DFT (r2SCAN) predicts that CsGa3(SeO3)2F6 (space group P63mc) has a C_V at 50 K of 76 J/(mol K), a C_V at 100 K of 167 J/(mol K), a C_V at 200 K of 292 J/(mol K), a C_V at 298 K of 355 J/(mol K), a C_V at 600 K of 419 J/(mol K) and a C_V at 1000 K of 437 J/(mol K).
r2SCAN+U gives DyVO₃ (space group Pnma) a C_V at 50 K of 13.5 J/(mol K), a C_V at 100 K of 36.0 J/(mol K), a C_V at 200 K of 75.0 J/(mol K), a C_V at 298 K of 96.0 J/(mol K), a C_V at 600 K of 116.0 J/(mol K) and a C_V at 1000 K of 121.5 J/(mol K).
DFT (r2SCAN) predicts that NiPt₃ (space group P4/mmm) has a C_V at 50 K of 36.4 J/(mol K), a C_V at 100 K of 71.2 J/(mol K), a C_V at 200 K of 90.8 J/(mol K), a C_V at 298 K of 95.6 J/(mol K), a C_V at 600 K of 98.8 J/(mol K) and a C_V at 1000 K of 99.2 J/(mol K).
r2SCAN+U gives RbMnF₄·H₂O (space group C2/c) a C_V at 50 K of 45.0 J/(mol K), a C_V at 100 K of 89.1 J/(mol K), a C_V at 200 K of 138.6 J/(mol K), a C_V at 298 K of 162.9 J/(mol K), a C_V at 600 K of 190.8 J/(mol K) and a C_V at 1000 K of 203.4 J/(mol K).
DFT (r2SCAN) gives AlB2-type ScB₂ a C_V at 50 K of 1.2 J/(mol K), a C_V at 100 K of 9.9 J/(mol K), a C_V at 200 K of 32.4 J/(mol K), a C_V at 298 K of 48.0 J/(mol K), a C_V at 600 K of 66.0 J/(mol K) and a C_V at 1000 K of 71.4 J/(mol K).
r2SCAN+rVV10 gives Pt₂SnS₆ (space group C2/m) a C_V at 50 K of 36.9 J/(mol K), a C_V at 100 K of 96.3 J/(mol K), a C_V at 200 K of 171.9 J/(mol K), a C_V at 298 K of 198.0 J/(mol K), a C_V at 600 K of 217.8 J/(mol K) and a C_V at 1000 K of 222.3 J/(mol K).
DFT (r2SCAN) predicts that Y4Ga2O9 (space group P21/c) has a C_V at 50 K of 44 J/(mol K), a C_V at 100 K of 126 J/(mol K), a C_V at 200 K of 238 J/(mol K), a C_V at 298 K of 294 J/(mol K), a C_V at 600 K of 350 J/(mol K) and a C_V at 1000 K of 364 J/(mol K).
DFT (r2SCAN) gives Cs₃Mo₂O₆F₃ (space group P6₃/mmc) a C_V at 50 K of 104 J/(mol K), a C_V at 100 K of 172 J/(mol K), a C_V at 200 K of 246 J/(mol K), a C_V at 298 K of 283 J/(mol K), a C_V at 600 K of 326 J/(mol K) and a C_V at 1000 K of 340 J/(mol K).
r2SCAN+rVV10 predicts that BiSeCl (space group Pnma) has a C_V at 50 K of 32.7 J/(mol K), a C_V at 100 K of 56.7 J/(mol K), a C_V at 200 K of 69.3 J/(mol K), a C_V at 298 K of 72.3 J/(mol K), a C_V at 600 K of 74.1 J/(mol K) and a C_V at 1000 K of 74.7 J/(mol K).
r2SCAN+rVV10 predicts that Y3In3TiTe8 (space group R-3m) has a C_V at 50 K of 204 J/(mol K), a C_V at 100 K of 310 J/(mol K), a C_V at 200 K of 356 J/(mol K), a C_V at 298 K of 366 J/(mol K), a C_V at 600 K of 372 J/(mol K) and a C_V at 1000 K of 374 J/(mol K).
DFT (r2SCAN) gives ZnS (space group P3m1) a C_V at 50 K of 11.6 J/(mol K), a C_V at 100 K of 25.4 J/(mol K), a C_V at 200 K of 40.0 J/(mol K), a C_V at 298 K of 45.0 J/(mol K), a C_V at 600 K of 48.6 J/(mol K) and a C_V at 1000 K of 49.4 J/(mol K). In the lab, ZnS (F-43m) shows a heat capacity of 46 J/(mol K) (298.15 K, evaluated table of thermochemical data).
r2SCAN+U gives Ni₄TiGeO₈ (space group F4̄3m) a C_V at 50 K of 22 J/(mol K), a C_V at 100 K of 90 J/(mol K), a C_V at 200 K of 203 J/(mol K), a C_V at 298 K of 262 J/(mol K), a C_V at 600 K of 322 J/(mol K) and a C_V at 1000 K of 339 J/(mol K).
DFT (r2SCAN) predicts that KPtIO₆ (space group P312) has a C_V at 50 K of 29.7 J/(mol K), a C_V at 100 K of 68.4 J/(mol K), a C_V at 200 K of 128.7 J/(mol K), a C_V at 298 K of 165.6 J/(mol K), a C_V at 600 K of 206.1 J/(mol K) and a C_V at 1000 K of 217.8 J/(mol K).
r2SCAN+U gives Mn3FeO8 (space group P63mc) a C_V at 50 K of 13 J/(mol K), a C_V at 100 K of 54 J/(mol K), a C_V at 200 K of 150 J/(mol K), a C_V at 298 K of 210 J/(mol K), a C_V at 600 K of 272 J/(mol K) and a C_V at 1000 K of 289 J/(mol K).
DFT (r2SCAN) predicts that Ag₂Ga₂Se₃S (space group C2) has a C_V at 50 K of 78.4 J/(mol K), a C_V at 100 K of 134.4 J/(mol K), a C_V at 200 K of 176.8 J/(mol K), a C_V at 298 K of 188.0 J/(mol K), a C_V at 600 K of 196.8 J/(mol K) and a C_V at 1000 K of 198.4 J/(mol K).
DFT (r2SCAN) gives CsAlF4 (space group P-62m) a C_V at 50 K of 31.8 J/(mol K), a C_V at 100 K of 62.4 J/(mol K), a C_V at 200 K of 102.0 J/(mol K), a C_V at 298 K of 121.8 J/(mol K), a C_V at 600 K of 141.0 J/(mol K) and a C_V at 1000 K of 146.4 J/(mol K).